Ca6PdBi2 (space group P-62m)
functional: r²SCAN+rVV10
average volume per atom: 30.7 A^3/atom

rhodium monoarsenide (space group P4/nmm, No. 129)
functional: r2SCAN
average volume per atom: 15.3 A^3/atom
measured: RhAs (Pnma): volume = 15.09 Å³/atom (diffraction)

Ba2 Ga1 Mg2 (space group C2/c, No. 15)
functional: SevenNet-0 (machine-learned potential)
average volume per atom: 35.3 A^3/atom

A15 V3Sn
functional: PBEsol
average volume per atom: 14.7 A^3/atom
measured: volume = 15.23 Å³/atom (diffraction)

Br4 C6 O6 Ru2 (space group C2/m, No. 12), at a pressure of 0.5 GPa
functional: PET-OMat-S+D3(BJ) (machine-learned potential)
average volume per atom: 19.1 A^3/atom

Ba8Ag2Ga (space group C2/m)
functional: r2SCAN
average volume per atom: 45.3 A^3/atom

Ge4 S1 Se4 Sn1 (space group R3m, No. 160)
functional: HSE06
average volume per atom: 23.8 A^3/atom

Hf1 Ru3 Zr2 (space group P4/mmm, No. 123), [001] axis strained uniaxially by -4.5%
functional: MACE-MPA-0 (machine-learned potential)
average volume per atom: 17.0 A^3/atom

P1 Rb1 Zn1 (space group P-6m2, No. 187)
functional: r2SCAN
average volume per atom: 26.1 A^3/atom

Al1 Cu1 Ti2 (space group Pmmm, No. 47), (001)-plane biaxial strain: +1.5%
functional: PBEsol
average volume per atom: 15.0 A^3/atom

Sc2Mg2Pt3 (space group R-3m)
functional: r2SCAN
average volume per atom: 18.5 A^3/atom

CsNaTlCl6 (space group Cm)
functional: r²SCAN+rVV10
average volume per atom: 29.2 A^3/atom